Ca3ZnO (space group Imma) was studied in r2SCAN, harmonic, where its upper bound over lower bound of the lowest forbidden phonon frequency range (DFT-r2SCAN, 1 if there is none) equals 1, its r2SCAN zero-point vibrational energy equals 32.8 meV atom⁻¹, its r2SCAN phonon entropy S_ph(298 K) equals 167.0 J/(mol K) and its C_V per unit volume at 298 K (r²SCAN, harmonic) equals 1.742 MJ/(m³·K).
Within r2SCAN, harmonic, Ba3Al3N5 (space group P-1) is found to have an upper bound over lower bound of the lowest forbidden phonon frequency range (DFT-r2SCAN, 1 if there is none) of 1, a r2SCAN zero-point vibrational energy of 64.8 meV atom⁻¹ and a r2SCAN phonon entropy S_ph(298 K) of 236 J/(mol K).
Within r2SCAN+rVV10, harmonic, PbGeTe2 (space group R3m) is found to have an upper bound over lower bound of the lowest forbidden phonon frequency range (DFT-r2SCAN, 1 if there is none) of 1, a r2SCAN zero-point vibrational energy of 15.3 meV atom⁻¹ and a r2SCAN phonon entropy S_ph(298 K) of 200.0 J/(mol K).
Cu3Ta4O12 (space group Im-3) was studied in r2SCAN, harmonic, where its upper bound over lower bound of the lowest forbidden phonon frequency range (DFT-r2SCAN, 1 if there is none) equals 1, its r2SCAN zero-point vibrational energy equals 61.1 meV atom⁻¹ and its r2SCAN phonon entropy S_ph(298 K) equals 408 J/(mol K).
Within r2SCAN, harmonic, scheelite dysprosium vanadate (DyVO4) is found to have an upper bound over lower bound of the lowest forbidden phonon frequency range (DFT-r2SCAN, 1 if there is none) of 1.44, a r2SCAN zero-point vibrational energy of 71.9 meV atom⁻¹ and a r2SCAN phonon entropy S_ph(298 K) of 114.0 J/(mol K). In the lab, DyVO4 (I41/amd) shows a standard entropy of 148.3 J/(mol K) (298.15 K, adiabatic calorimetry).
Ba2(O2)F2 (space group C2/m) was studied in r2SCAN, harmonic, where its upper bound over lower bound of the lowest forbidden phonon frequency range (DFT-r2SCAN, 1 if there is none) equals 2.58, its r2SCAN zero-point vibrational energy equals 40.8 meV atom⁻¹ and its r2SCAN phonon entropy S_ph(298 K) equals 182.4 J/(mol K).
Hg2Ge2AsP3 (space group C2) was studied in r2SCAN, harmonic, where its upper bound over lower bound of the lowest forbidden phonon frequency range (DFT-r2SCAN, 1 if there is none) equals 1.17, its r2SCAN zero-point vibrational energy equals 36.0 meV atom⁻¹ and its r2SCAN phonon entropy S_ph(298 K) equals 277.6 J/(mol K).
Zn2VO4 (space group Imma) was studied in harmonic phonons (r2SCAN, with PBEsol+U's Born charges), where its upper bound over lower bound of the lowest forbidden phonon frequency range (DFT-r2SCAN, 1 if there is none) equals 1.01, its r2SCAN zero-point vibrational energy equals 63.5 meV atom⁻¹, its r2SCAN phonon entropy S_ph(298 K) equals 137.9 J/(mol K) and its harmonic heat capacity C_V at 298 K (r2SCAN) equals 136.5 J/(mol K).
Fe2Rh3Si (space group P-3m1) was studied in r2SCAN, harmonic, where its upper bound over lower bound of the lowest forbidden phonon frequency range (DFT-r2SCAN, 1 if there is none) equals 1, its r2SCAN zero-point vibrational energy equals 36.1 meV atom⁻¹ and its r2SCAN phonon entropy S_ph(298 K) equals 178.2 J/(mol K).
Within r2SCAN+rVV10, harmonic, ThPtSn (space group F-43m) (element: Pt) is found to have an upper bound over lower bound of the lowest forbidden phonon frequency range (DFT-r2SCAN, 1 if there is none) of 1, a r2SCAN zero-point vibrational energy of 19.9 meV atom⁻¹, a r2SCAN phonon entropy S_ph(298 K) of 130.2 J/(mol K), an average vibrational frequency of Pt (r2SCAN) of 86 1/cm, a platinum mean force constant ⟨F⟩ calculated with r2SCAN of 94 N/m and a 1D u_rms(Pt) at 0 K (r2SCAN) of 0.0337 Å.
KCuTe2 (space group P4/nmm) was studied in r2SCAN+rVV10, harmonic, where its upper bound over lower bound of the lowest forbidden phonon frequency range (DFT-r2SCAN, 1 if there is none) equals 1, its r2SCAN zero-point vibrational energy equals 18.6 meV atom⁻¹ and its r2SCAN phonon entropy S_ph(298 K) equals 184.4 J/(mol K).
tetragonal barium molybdate (BaMoO4) was studied in r2SCAN, harmonic, where its upper bound over lower bound of the lowest forbidden phonon frequency range (DFT-r2SCAN, 1 if there is none) equals 1.38, its r2SCAN zero-point vibrational energy equals 63.6 meV atom⁻¹ and its r2SCAN phonon entropy S_ph(298 K) equals 151.8 J/(mol K). Measurements on it find a standard entropy of 33 cal/(mol K) (298 K).
Ni3RhAl4 (space group P4/mmm) was studied in r2SCAN, harmonic, where its upper bound over lower bound of the lowest forbidden phonon frequency range (DFT-r2SCAN, 1 if there is none) equals 1.21, its r2SCAN zero-point vibrational energy equals 44.2 meV atom⁻¹ and its r2SCAN phonon entropy S_ph(298 K) equals 200.8 J/(mol K).
chromium dinitride (CrN2) (space group P6_3/mmc) was studied in r2SCAN, harmonic, where its upper bound over lower bound of the lowest forbidden phonon frequency range (DFT-r2SCAN, 1 if there is none) equals 1.3, its r2SCAN zero-point vibrational energy equals 113.5 meV atom⁻¹ and its r2SCAN phonon entropy S_ph(298 K) equals 24.0 J/(mol K).
CaCu2Al (space group P6_3/mmc) (element: Al) was studied in r2SCAN, harmonic, where its upper bound over lower bound of the lowest forbidden phonon frequency range (DFT-r2SCAN, 1 if there is none) equals 1.51, its r2SCAN zero-point vibrational energy equals 32.5 meV atom⁻¹, its r2SCAN phonon entropy S_ph(298 K) equals 130.8 J/(mol K), its average vibrational frequency of Al (r2SCAN) equals 256 1/cm, its aluminum mean force constant ⟨F⟩ calculated with r2SCAN equals 120 N/m and its 1D u_rms(Al) at 0 K (r2SCAN) equals 0.0555 Å.
Within r2SCAN+rVV10, harmonic, In2CrTe4 (space group P-3m1) is found to have an upper bound over lower bound of the lowest forbidden phonon frequency range (DFT-r2SCAN, 1 if there is none) of 1.07, a r2SCAN zero-point vibrational energy of 20.2 meV atom⁻¹ and a r2SCAN phonon entropy S_ph(298 K) of 322.0 J/(mol K).